DFT results

Formula & Symmetry & System & Functional & Remark & Result & measured \\
\hline
ordered HfGe0.5Si0.5O4 & P-4m2, #115 & +1.5% equibiaxial strain in (001) & HSE06@PBE & - & theoretical bandgap 4.30 eV & - \\
AuTeO4 & P21/c, #14 & - & r²SCAN & - & enthalpy of formation -0.59 eV/atom & - \\
intermetallic In4Sn5 & C2/m, #12 & - & r²SCAN & - & unscreened Drude plasma frequency ħω_p 7.80 eV; lowest unscreened intraband plasma energy over electric-field directions 5.47 eV; lowest volume plasmon energy Ep 12.45 eV; negative of the ratio of the real to the imaginary part of the permittivity at 633 nm 1.1; solar absorptance at zero transmittance 16 %; fraction of daylight transmitted by a 10-nm-thick film 10 % & - \\
C15H16AlN3O & P-1 & - & r2SCAN+rVV10 & - & ⟨q_Bader⟩(N) -0.62 e; ⟨q_Bader⟩(H) 0.03 e; ⟨q_Bader⟩(Al) 2.46 e; ⟨q_Bader⟩(C) 0.03 e; ⟨q_Bader⟩(O) -1.44 e & - \\
titanium platinum aluminum antimonide Ti2Pt2AlSb & I-42d, #122 & at T = 600 K & r²SCAN & - & κL ∥ a (within one 100 nm grain) 4.2 W/m·K; lattice thermal conductivity along the b axis within a single 100 nm grain 4.2 W/m·K; lattice thermal conductivity along the c axis within a single 100 nm grain 3.9 W/m·K & - \\
LiAg5Br8 & I-4 & - & r2SCAN+rVV10 & - & Ag 4d projected DOS at the Fermi level (states/eV per Ag atom) 0.57; Br 4p projected DOS at the Fermi level (states/eV per Br atom) 0.68 & - \\
barium technetium oxide Ba6Tc3O14 & P3, #143 & - & r²SCAN & - & energy above hull (E_hull) 80 meV per atom; cohesive energy per atom 5.50 eV/atom; crystal density 5.35 g/cm^3 & - \\
C8H18N3OP & P-1, #2 & - & r2SCAN+rVV10 & - & number of electrons in occupied 2p states per O atom 5.0; VBM-referenced center of mass of the occupied O 2p partial DOS -2.38 eV; number of electrons in occupied 2p states per N atom 3.9; VBM-referenced center of mass of the occupied N 2p partial DOS -3.43 eV & - \\
MoO2Cl2·H2O & Pmn21 & - & r2SCAN+rVV10 shifted to the HSE06 gap & - & photon energy hν at the 1 per micron onset of direct absorption 3.50 eV; theoretical onset–gap separation (E_onset − E_gap) 0.02 eV; photon energy hν at the 10 per micron onset of direct absorption 3.56 eV; α_direct at λ = 589 nm 0.00 per μm; η_max of an ideal 0.5 μm thick solar cell (direct transitions only) 1.2 % & - \\
beta-germanium diselenide & P21/c, #14 & - & r2SCAN+rVV10 & - & enthalpy of formation -0.29 eV/atom & formation enthalpy -102 kJ/mol (by combustion calorimetry in fluorine) \\
ordered Hf0.5Ti0.5Au4Zn3 & Cmmm, #65 & - & PBEsol+DMFT & - & largest screened d-shell local moment in the paramagnetic phase 0.395 μ_B; largest instantaneous d-electron local moment 1.688 μ_B; quasiparticle mass renormalization 1.132 & - \\
CaAuAgGeTe4 & I-4, #82 & - & r²SCAN & without LO-TO splitting & highest-frequency Γ mode without LO–TO splitting 210 cm^-1 & - \\
beryllium cobalt iodide BeCoI4 & I-4, #82 & - & r2SCAN+U+rVV10 & - & net spin moment 0.00 Bohr magnetons per atom & - \\
P4/mmm TiAlN2(001) [rock salt (100)] on P2/c InNbO4(110) & - & - & r2SCAN+rVV10 & - & smallest cross-interface atomic separation 1.90 angstrom; interface dipole -2.67 eV & - \\
ordered Mg0.5Hg0.5PbSSe & P2/m, #10 & - & r²SCAN & - & mean atomic volume 24.6 Å³ per atom & - \\
intermetallic Hf4Nb4Mo & I4/mmm, #139 & - & PET-OMAD-S (machine-learned potential) & - & mean atomic volume 18.9 Å³ per atom & - \\
lanthanum tin fluoride LaSnF7 & P21/c, #14 & conduction-band electrons & HSE06+SOC & - & 600 K Seebeck coefficient when doped to 1e+18 carriers per cubic centimeter -563 μV K⁻¹; 600 K Seebeck coefficient when doped to 1e+19 carriers per cubic centimeter -366 μV K⁻¹; 600 K Seebeck coefficient when doped to 1e+20 carriers per cubic centimeter -180 μV K⁻¹ & - \\
C33H33Fe3MoO3P3 & R3, #146 & - & r2SCAN+rVV10 & - & electron eff. mass (ab plane) 12 m0; electron m* (∥ c) 1.6 m0 & - \\
PbCa4TeSe4 & I4/m, #87 & - & PET-OMAD-S (machine-learned potential) & - & elastic constant C44 20.00 GPa; VRH Poisson's ratio 0.253; longitudinal sound speed in the polycrystalline material 4.156 km s⁻¹; transverse sound velocity vt of the polycrystalline aggregate 2.392 km s⁻¹; Debye temperature ΘD from the average sound velocity 262.8 K & - \\
SnFeSbO6 & P42nm, #102 & - & r2SCAN+U & - & log-log slope of magnetic moment versus volume 0.02; hydrostatic bulk modulus 205 GPa & - \\
ordered ZrCuSiAs0.5P0.5 & P4mm, #99 & - & r²SCAN & - & colour parameter L* 75; CIE 1976 a* coordinate -2; b* 3; chroma C* 4 & - \\
V3OF11 & P1 & - & r2SCAN+U+rVV10 & - & mh* at 20° from [01−1] 44 m0 & - \\
rock-salt ScSe & Fm-3m & -1% biaxial strain in the (001) plane & HSE06 & - & theoretical bandgap 0.00 eV & - \\
intermetallic FePd3Ni12 & P4/mmm, #123 & - & EAM (force field) & - & lowest zone-center optical phonon frequency (negative if imaginary) 71.53 cm^-1 & - \\